Simulation summary

1. HfNb2 in Cmcm: PET-MAD-S 1.6 (machine-learned potential) lowest Γ-point phonon frequency excluding acoustic modes (imaginary reported as negative) 62.30 cm^-1
2. Cd2Mg2S3Se in Amm2: PBEsol lowest Γ-point phonon frequency excluding acoustic modes (imaginary reported as negative) 38.63 cm^-1, ε∞ (isotropic average) 5.299, average κL at 300 K 7.307 W m-1 K-1, average lattice thermal conductivity of the isotopically pure crystal at 300 K 7.517 W m-1 K-1, static refractive index n(0) averaged over directions 2.302
3. NbRh3In2 in P4/mmm: r²SCAN lowest Γ-point phonon frequency excluding acoustic modes (imaginary reported as negative) 79.77 cm^-1
4. Sn2Ge5C in Cmm2, under biaxial strain of +1.6% in the (100) plane: GFN1-xTB (tight binding) lowest Γ-point phonon frequency excluding acoustic modes (imaginary reported as negative) -32.33 cm^-1
5. MgZn2Ge3 in Cmmm: PET-OMat-S (machine-learned potential) (remark: doubtful: it relaxed to a cell whose proportions differ from the given one's by over 8%) lowest Γ-point phonon frequency excluding acoustic modes (imaginary reported as negative) 10.22 cm^-1
6. SrPtP in P-6m2: MACE-MPA-0 (machine-learned potential) lowest Γ-point phonon frequency excluding acoustic modes (imaginary reported as negative) 97.86 cm^-1
7. ScIn2N3 in P-3m1, under biaxial strain of -1.5% in the (0001) plane: PBEsol lowest Γ-point phonon frequency excluding acoustic modes (imaginary reported as negative) 110.5 cm^-1
8. AgTaCl6 in R-3: BEEF-vdW lowest Γ-point phonon frequency excluding acoustic modes (imaginary reported as negative) 31.03 cm^-1
9. Ti6Mn3TlCd2 in Cmmm: r²SCAN lowest Γ-point phonon frequency excluding acoustic modes (imaginary reported as negative) 78.37 cm^-1
10. CoPd5 in Cmmm: PBEsol lowest Γ-point phonon frequency excluding acoustic modes (imaginary reported as negative) 128.6 cm^-1
11. Rb2Mg2PSb in P4mm: PET-OMat-S (machine-learned potential) lowest Γ-point phonon frequency excluding acoustic modes (imaginary reported as negative) 60.40 cm^-1
12. 2H-SnS2 in P-3m1: rVV10 lowest Γ-point phonon frequency excluding acoustic modes (imaginary reported as negative) 183.0 cm^-1, average κL at 300 K 7.766 W m-1 K-1, in-plane (⊥ c) lattice thermal conductivity at 300 K 10.57 W m-1 K-1, average lattice thermal conductivity of the isotopically pure crystal at 300 K 7.893 W m-1 K-1 [experiment: SnS2 (P-3m1): thermal conductivity 3.45 W/(m K) (nanostructure, 16 nm, in the basal plane, 295 K, microfabricated thermoelectric measurement platform)]
13. HfZr2TiO8 in Imm2: PBEsol lowest Γ-point phonon frequency excluding acoustic modes (imaginary reported as negative) 51.97 cm^-1, average κL at 300 K 5.281 W m-1 K-1, average lattice thermal conductivity of the isotopically pure crystal at 300 K 5.300 W m-1 K-1
14. Ge3O4 in P21/c, +1.5% uniaxial strain along [001], other dimensions held: rVV10 lowest Γ-point phonon frequency excluding acoustic modes (imaginary reported as negative) 94.10 cm^-1
15. TaNi2Si2 in I4/mmm: HSE06 lowest Γ-point phonon frequency excluding acoustic modes (imaginary reported as negative) 135.9 cm^-1
16. La2Pt4ZnAg3 in C222, under biaxial strain of -2% in the (100) plane: PBEsol lowest Γ-point phonon frequency excluding acoustic modes (imaginary reported as negative) 33.07 cm^-1
17. ZrSiO4 in I41/amd, +1.5% biaxial strain in the (110) plane: PBEsol lowest Γ-point phonon frequency excluding acoustic modes (imaginary reported as negative) 137.8 cm^-1, ε∞ (isotropic average) 4.224, static refractive index n(0) averaged over directions 2.055 [experiment: unstrained ZrSiO4 (zircon, I41/amd): electronic permittivity 3.84 (above 10^12 Hz), refractive index 1.94 (single crystal, at 589 nm)]
18. HfTiAu2 in P4mm: PET-OMat-S (machine-learned potential) lowest Γ-point phonon frequency excluding acoustic modes (imaginary reported as negative) 92.28 cm^-1
19. La2PdTe in R-3m: r²SCAN lowest Γ-point phonon frequency excluding acoustic modes (imaginary reported as negative) 63.30 cm^-1
20. CsKPdH2 in I4mm: PBEsol lowest Γ-point phonon frequency excluding acoustic modes (imaginary reported as negative) 41.39 cm^-1
21. Y6InBiO2 in Fm-3m, uniaxial strain ε = -0.5% along [110]: r²SCAN lowest Γ-point phonon frequency excluding acoustic modes (imaginary reported as negative) 63.12 cm^-1
22. InAl3Sb4 in R3m, in the GaAl3Sb4 lattice: r²SCAN lowest Γ-point phonon frequency excluding acoustic modes (imaginary reported as negative) 32.33 cm^-1
23. Y6TeO12 in R-3: r²SCAN lowest Γ-point phonon frequency excluding acoustic modes (imaginary reported as negative) 119.0 cm^-1
24. Sn2HfTe6 in C2/m: r²SCAN+rVV10 lowest Γ-point phonon frequency excluding acoustic modes (imaginary reported as negative) 19.04 cm^-1